Ga₃Hf₄Rh in Pmm2
functional: r2SCAN
interband ε2 (3 eV): 12
interband ε2 (5 eV): 10

C₆H₁₂FeN₈O₈ in P1̄
functional: r2SCAN+rVV10
elastic constant (C11): 30.3 GPa
elastic constant (C12): 17.3 GPa
elastic constant (C13): 18.7 GPa
elastic constant (C22): 109 GPa
elastic constant (C23): 14.2 GPa
elastic constant (C33): 55.1 GPa

HfSe₂ in R3̄m, atomically thin sheet, 2 layers
functional: HSE06+D3
calculated smallest direct gap: 2.247 eV
observed: bulk HfSe2 (1T, P-3m1): smallest direct gap = 2.02 eV (reflectivity)

Ca2NiRuSn4 in Amm2
functional: r2SCAN
unscreened plasma energy of free electrons: 3.62 eV
least unscreened plasma energy over polarisations: 3.07 eV
lowest plasmon: 14.65 eV
sunlight absorbed by an opaque piece: 46 %
daylight through a 10 nm film: 28 %
width of hyperbolic range: 0.00 eV